DFT results

| formula | space group | system | theory | one-shot GW gap Eg to which the spectrum is adjusted [eV] | measured |
|---|---|---|---|---|---|
| orthorhombic ordered Ga0.75Al0.25N | No. 31 | gap: G0W0, wavelength: 589, thickness: 500 | G0W0 from r²SCAN | 4.19 | Ga0.75Al0.25N (alloy, P63mc): band gap 3.95 eV (film, 106 nm, 300 K, spectroscopic ellipsometry) |